DFT results

- GaLi5Sn2 [I-42d, No. 122]: r²SCAN average volume per atom 17.7 Å³/atom
- BaK4P2 [R-3m, No. 166]: r²SCAN+rVV10 crystal density 2.60 g/cm3, energy of cohesion 2.38 eV/atom
- Br6GaNb [R-3, No. 148]: r²SCAN+rVV10 crystal density 4.49 g/cm3, decomposition energy (negative if stable) 142 meV/atom, energy of cohesion 3.20 eV/atom
- NbO2Cl [Pnma]: PBE+D3 average volume per atom 18.5 Å³/atom
- B4MoTi [P6/mmm, No. 191]: r²SCAN magnetization M 0.00 μ_B/atom
- Na2PtH4 [I4/mmm]: HSE calculated minimum direct energy gap 3.25 eV, crystal density 4.42 g/cm3, decomposition energy (negative if stable) -41 meV/atom
- ordered Sn0.5Ge0.5(110) slab [F-43m, No. 216], 4.3 Å film, hydrogen-capped: GGA-PBEsol nucleus-to-nucleus film thickness excluding hydrogen atoms 2.102 Å, shortest distance between non-H atoms 2.607 Å
- Y3Ag4Ge4 [Immm]: r²SCAN magnetization M 0.00 μ_B/atom
- Cs2In3 [I4/mmm, No. 139]: r²SCAN+rVV10 average volume per atom 39.4 Å³/atom [lab value: Cs2In3 (I-4m2): volume 39.42 Å³/atom (diffraction)]
- C3Hf2Ta [P-3m1, No. 164], on the lattice of TaNb2C3: r²SCAN calculated bandgap energy 0.00 eV
- hcp zirconium: GGA-PBEsol a-axis length 3.182 Å, c lattice constant 5.125 Å, crystal density 6.744 g/cm3, average nearest-neighbor distance ⟨d_NN⟩ 3.153 Å, shortest bond length from Zr to its first coordination sphere 3.153 Å, longest Zr bond length in the first coordination shell 3.182 Å [lab value: a = 3.23, c = 5.14 Å (α), density 6.51 g/cm³]
- cubic K2SiF6 [Fm-3m], at 9 GPa: mBJ calculated bandgap energy 12.23 eV [lab value: K2SiF6 (Fm-3m) at ambient pressure: optical gap 9.6 eV (powder, 7.3 K, exciton peak in synchrotron VUV luminescence excitation spectrum)]
- AuNi2Sn [Cmcm, No. 63], -2.4% biaxial strain in the (001) plane: vdW-DF-C09 calculated bandgap energy 0.00 eV
- epsilon-zirconium dihydride [I4/mmm, No. 139], at 15 GPa: PET-OMAD-S (machine-learned potential) K_0 184 GPa [lab value: ZrH2 (body-centred tetragonal, I4/mmm) at ambient pressure: bulk modulus 119 GPa (powder, synchrotron X-ray diffraction in diamond anvil cell)]
- O10RbSr2Ta3 [P4/mmm, No. 123]: r²SCAN crystal density 6.78 g/cm3, energy of cohesion 6.72 eV/atom
- FeKO4Pd [P2/m, No. 10]: r²SCAN energy separation between the highest and second-highest valence bands at the VBM k-point 0.62 eV
- Al2LiRh [Fm-3m, No. 225]: DFT-LDA average volume per atom 13.1 Å³/atom [lab value: volume 13.35 Å³/atom (diffraction)]
- Na2SnTeO6 [P21/c]: r²SCAN crystal density 5.65 g/cm3, decomposition energy (negative if stable) 10 meV/atom, energy of cohesion 4.11 eV/atom
- perovskite potassium magnesium fluoride [Pm-3m, No. 221]: PET-OMAD-S (machine-learned potential) v_L (polycrystal) 6.511 km/s, transverse acoustic velocity v_T in polycrystalline form 3.824 km/s, Debye temperature from elastic wave velocities 540.6 K [lab value: longitudinal speed of sound 6.683 km/s (cubic perovskite, 298 K, Hill average of single-crystal elastic constants, ultrasonic pulse), transverse speed of sound 3.938 km/s (cubic perovskite, 298 K, Hill average of single-crystal elastic constants, ultrasonic pulse), Debye temperature 556.5 K (perovskite, single crystal, 293 K, from elastic constants, from Hill average velocities, ultrasonic pulse)]
- NiSi3Sr(112) slab [I4mm, No. 107], no spin: r²SCAN γ_surf 0.99 J m⁻²
- O6SnSrZr2 [Pmm2, No. 25]: MACE-MPA-0 (machine-learned potential) lowest optical phonon frequency at Γ (imaginary shown as negative) 54.62 cm⁻¹
- TiSiC2 [P3m1], -2% uniaxial strain along [0001]: GGA-PBEsol a-axis length 3.260 Å, c lattice constant 4.956 Å, crystal density 3.641 g/cm3, average nearest-neighbor distance ⟨d_NN⟩ 1.910 Å, shortest bond length from Ti to its first coordination sphere 1.954 Å, longest Ti bond length in the first coordination shell 2.106 Å
- Sr2CdWO6 [P21/c]: r²SCAN crystal density 6.90 g/cm3, decomposition energy (negative if stable) -14 meV/atom, energy of cohesion 5.60 eV/atom
- Hf3Mo2C4 [P-3m1]: r²SCAN crystal density 11.49 g/cm3, decomposition energy (negative if stable) 60 meV/atom, energy of cohesion 7.46 eV/atom, DOS at E_F 0.38 per eV per atom
- scandium digermanide [Cmcm, No. 63]: r²SCAN magnetization M 0.00 μ_B/atom
- BeGeMn [P63/mmc, No. 194]: r²SCAN+rVV10 average volume per atom 12.7 Å³/atom
- beta-Sn3N4 [P63/m]: SevenNet-l3i5 (machine-learned potential) K_0 105 GPa [lab value: Sn3N4 (Fd-3m): bulk modulus 158 GPa (powder, high-pressure X-ray diffraction in argon)]
- Cl3FeOZn [P-4m2, No. 115], double counting: following, kelvin: 600: PBEsol+DMFT at 600 K DMFT magnetic-ion character of the band-edge states (lesser of the two edge values, 0 if there is no gap or a broad band defines it) 32 %
- MoO3·H2O [P1, No. 1]: r²SCAN+D4 crystal density 3.77 g/cm3, decomposition energy (negative if stable) -3 meV/atom [lab value: H2MoO4 (phase not stated): density 3.11 g/cm³]
- CeCoSi2 [Cmcm, No. 63]: r²SCAN E_f -0.73 eV/atom
- Pt2Ga3 [P-3m1], face: (0 0 1): a learned potential, on slabs that it relaxed and DFT didn't area-weighted surface energy of the Wulff shape (MLIP-relaxed slabs, no DFT relaxation) 1.31 J m⁻², area fraction of the dominant facet family in the Wulff shape (MLIP-relaxed slabs, no DFT relaxation) 62 %, flatness of the equilibrium crystal shape from slabs relaxed with a machine-learning potential rather than DFT 1, Wulff shape elongation (MLIP-relaxed slabs, no DFT relaxation) 1.07, equilibrium morphology sphericity (slabs optimised by ML potential, not by DFT) 0.91, A({001})/A_total in the Wulff construction (slabs relaxed by MLIP only, not DFT) 7 %
- Mg7O13Si3 [P-43n, No. 218]: r²SCAN+rVV10 min ω_opt(Γ) 97 cm⁻¹, wavenumber of the highest vibrational mode at the Brillouin zone center with TO–LO splitting 1020 cm⁻¹